Task: estimate the r2SCAN+rVV10 result for ScAuBaSe3 (space group P21/m).
Answer: bandgap pressure coefficient α_P 3.6 meV/GPa, calculated change in band gap per unit volumetric strain -0.18 eV, calculated hydrostatic deformation potential of the lowest direct gap (dE/d ln V) -0.18 eV and bulk modulus B 50.6 GPa

Task: estimate the DFT (r2SCAN) result for NH5AlBP2O9 (space group P21/c).
Answer: bandgap pressure coefficient α_P 104 meV/GPa, calculated change in band gap per unit volumetric strain -4.64 eV, calculated hydrostatic deformation potential of the lowest direct gap (dE/d ln V) -4.64 eV and bulk modulus B 44.7 GPa

Task: estimate the r2SCAN+rVV10 result for C4H4CoN2O6V2 (space group C2/c).
Answer: bandgap pressure coefficient α_P -6.3 meV/GPa, calculated change in band gap per unit volumetric strain 0.32 eV, calculated hydrostatic deformation potential of the lowest direct gap (dE/d ln V) 0.33 eV, log-log slope of magnetic moment versus volume -0.16 and bulk modulus B 50.5 GPa

Task: estimate the DFT (r2SCAN) result for EuRbO2 (space group R-3m).
Answer: bandgap pressure coefficient α_P 2.7 meV/GPa, calculated change in band gap per unit volumetric strain -0.21 eV, calculated hydrostatic deformation potential of the lowest direct gap (dE/d ln V) -1.06 eV, log-log slope of magnetic moment versus volume 0.09 and bulk modulus B 77.1 GPa

Q: What does r2SCAN+U give for CaLaFeWO6 (space group P1)?
A: The bandgap pressure coefficient α_P is -10.9 meV/GPa, the calculated change in band gap per unit volumetric strain is 1.64 eV, the calculated hydrostatic deformation potential of the lowest direct gap (dE/d ln V) is 2.24 eV, the log-log slope of magnetic moment versus volume is 0.13 and the bulk modulus B is 150 GPa.

Task: estimate the r2SCAN+U result for CoRh2TiO6 (space group R3).
Answer: bandgap pressure coefficient α_P 6.1 meV/GPa, calculated change in band gap per unit volumetric strain -1.35 eV, calculated hydrostatic deformation potential of the lowest direct gap (dE/d ln V) -1.89 eV, log-log slope of magnetic moment versus volume -0.01 and bulk modulus B 223 GPa

Q: What does DFT (r2SCAN) give for ZnTiO3 (zinc metatitanate) (space group P-1)?
A: The bandgap pressure coefficient α_P is -9.8 meV/GPa, the calculated change in band gap per unit volumetric strain is 0.56 eV, the calculated hydrostatic deformation potential of the lowest direct gap (dE/d ln V) is 0.40 eV and the bulk modulus B is 56.9 GPa.

Task: estimate the DFT (r2SCAN) result for Bi2CuO4 (space group P4/ncc).
Answer: bandgap pressure coefficient α_P -13.8 meV/GPa, calculated change in band gap per unit volumetric strain 0.85 eV, calculated hydrostatic deformation potential of the lowest direct gap (dE/d ln V) 0.82 eV, log-log slope of magnetic moment versus volume 0.00 and bulk modulus B 61.2 GPa

Task: estimate the r2SCAN+U result for 1:2 ordered perovskite barium cobalt niobate.
Answer: bandgap pressure coefficient α_P -32.9 meV/GPa, calculated change in band gap per unit volumetric strain 4.84 eV, calculated hydrostatic deformation potential of the lowest direct gap (dE/d ln V) 4.42 eV, log-log slope of magnetic moment versus volume -0.04 and bulk modulus B 147 GPa

Experimentally, Gd2Ti2O7 (Fd-3m) has a bulk modulus of 176 GPa (high-pressure X-ray diffraction).
Q: What does DFT (r2SCAN) give for Gd2Ti2O7 (space group Fd-3m)?
A: The bandgap pressure coefficient α_P is 11.1 meV/GPa, the calculated change in band gap per unit volumetric strain is -2.24 eV, the calculated hydrostatic deformation potential of the lowest direct gap (dE/d ln V) is -2.14 eV, the log-log slope of magnetic moment versus volume is 0.03 and the bulk modulus B is 202 GPa.

Q: What does r2SCAN+rVV10 give for C12H14CoF2N2O8 (space group C2/m)?
A: The bandgap pressure coefficient α_P is -23.6 meV/GPa, the calculated change in band gap per unit volumetric strain is 0.50 eV, the calculated hydrostatic deformation potential of the lowest direct gap (dE/d ln V) is 0.49 eV, the log-log slope of magnetic moment versus volume is -0.07 and the bulk modulus B is 21.1 GPa.

Task: estimate the r2SCAN+rVV10 result for InYBa2Te5 (space group Cmc21).
Answer: bandgap pressure coefficient α_P -29.2 meV/GPa, calculated change in band gap per unit volumetric strain 0.94 eV, calculated hydrostatic deformation potential of the lowest direct gap (dE/d ln V) 0.94 eV and bulk modulus B 32.2 GPa